Values from experiment

| composition | conventional cell volume, lab-measured |
|---|---|
| AgH2C5N5 (Pna21, 52 atoms per cell, 293 K, diffraction) | 595 Å³, or 11.44 Å³ per atom |
| TbVSe2O8 (P21/m, 48 atoms per cell, 293 K, diffraction) | 630.5 Å³, or 13.14 Å³ per atom |
| RhH (Fm-3m, 8 atoms per cell, powder, 120 K, neutron diffraction) | 64.48 Å³, or 8.06 Å³ per atom |
| C3H4O5N5 (P-1, Z = 2, 173 K, diffraction) | 343.8 Å³, or 10.11 Å³ per atom |
| CeCuAs2 (ZrCuSi2 type, P4/nmm, 8 atoms per cell, single crystal) | 165.4 Å³, or 20.68 Å³ per atom |
| MnH7C3NO7 (P212121, 76 atoms per cell, 293 K, diffraction) | 819.3 Å³, or 10.78 Å³ per atom |
| YbMgAu (Pnma, 12 atoms per cell, diffraction) | 278.5 Å³, or 23.21 Å³ per atom |
| ZrB2 (hexagonal, P6/mmm, 3 atoms per cell) | 30.62 Å³, or 10.21 Å³ per atom |
| LaAs (NaCl type, Fm-3m, Z = 4) | 232.7 Å³, or 29.09 Å³ per atom |
| Ba2CdAs2 (Cmc21, 20 atoms per cell, 150 K, diffraction) | 643.6 Å³, or 32.18 Å³ per atom |
| KInH8C4O12 (I41/a, 104 atoms per cell, diffraction) | 1097 Å³, or 10.54 Å³ per atom |
| Hg3Te2Br2 (cubic, I213, 28 atoms per cell) | 865.5 Å³, or 30.91 Å³ per atom |